DFT results

r²SCAN+U+rVV10 predicts that MnGa2I8 (C2/m) has a largest magnetic moment from the spin density integrated over an atomic sphere of 4.62 μB. r²SCAN+U predicts that Ni(NO3)2 (Pmn21) has a largest magnetic moment from the spin density integrated over an atomic sphere of 1.69 μB and an energy change from the most favourable altermagnetic order to the most favourable competing order of -3.9 meV per magnetic atom. r²SCAN gives HfNb3Zn8 (P3m1) a largest magnetic moment from the spin density integrated over an atomic sphere of 0.66 μB. r²SCAN predicts that CePtSi2 (Cmcm) has a largest magnetic moment from the spin density integrated over an atomic sphere of 0.87 μB. As measured, it has an ordered moment of 0.45 μB (for Ce, averaged over a spin-density wave, at 0.3 K, by neutron diffraction, on a polycrystal). r²SCAN+U+rVV10 gives LiMn3Al2O6(OH)6 (C2/m) a largest magnetic moment from the spin density integrated over an atomic sphere of 3.37 μB. r²SCAN+U gives Tl3Mn2SnF9 (P-3m1) a largest magnetic moment from the spin density integrated over an atomic sphere of 4.22 μB. r²SCAN gives ZrTiAl (Cmcm) a largest magnetic moment from the spin density integrated over an atomic sphere of 0.44 μB. r²SCAN gives LaTi4Se8 (R-3m) a largest magnetic moment from the spin density integrated over an atomic sphere of 0.72 μB. r²SCAN+U gives CaWBO5 (C2/c) a largest magnetic moment from the spin density integrated over an atomic sphere of 0.43 μB and an energy change from the most favourable altermagnetic order to the most favourable competing order of -14 meV per magnetic atom. r²SCAN gives Hf4FeNi (I422) a largest magnetic moment from the spin density integrated over an atomic sphere of 1.30 μB. r²SCAN gives GdNiGa4 (Cmcm) a largest magnetic moment from the spin density integrated over an atomic sphere of 7.07 μB. r²SCAN gives CoRh4Ga3 (Pmmm) a largest magnetic moment from the spin density integrated over an atomic sphere of 2.17 μB. r²SCAN+rVV10 predicts that NbVSe4 (P2/m) has a largest magnetic moment from the spin density integrated over an atomic sphere of 1.48 μB. r²SCAN gives Ta3CoAl2N (Fd-3m) a largest magnetic moment from the spin density integrated over an atomic sphere of 0.88 μB and an energy change from the most favourable altermagnetic order to the most favourable competing order of -8.9 meV per magnetic atom. r²SCAN+U predicts that 12R-Ba4CeMn3O12 has a largest magnetic moment from the spin density integrated over an atomic sphere of 2.55 μB. r²SCAN+U gives Ca2CrNbO6 (I4/m) a largest magnetic moment from the spin density integrated over an atomic sphere of 2.35 μB. r²SCAN+U+rVV10 predicts that Cu2GeF8 (C2/m) has a largest magnetic moment from the spin density integrated over an atomic sphere of 0.79 μB. r²SCAN+U predicts that ZnNi2TeO6 (Pnnm) has a largest magnetic moment from the spin density integrated over an atomic sphere of 1.69 μB and an energy change from the most favourable altermagnetic order to the most favourable competing order of -7.0 meV per magnetic atom. r²SCAN gives CoNiPd4 (C2/m) a largest magnetic moment from the spin density integrated over an atomic sphere of 2.23 μB. r²SCAN+U+rVV10 gives Cs3CoO3 (Cmcm) a largest magnetic moment from the spin density integrated over an atomic sphere of 2.65 μB. r²SCAN predicts that MnFeP2 (P21/m) has a largest magnetic moment from the spin density integrated over an atomic sphere of 2.16 μB. r²SCAN+rVV10 gives RbGdBeS3 (Cmcm) a largest magnetic moment from the spin density integrated over an atomic sphere of 6.95 μB and an energy change from the most favourable altermagnetic order to the most favourable competing order of -1.3 meV per magnetic atom. r²SCAN gives Sc3NiZn (Cmcm) a largest magnetic moment from the spin density integrated over an atomic sphere of 0.27 μB. r²SCAN gives FrIrF6 (C2/m) a largest magnetic moment from the spin density integrated over an atomic sphere of 0.91 μB.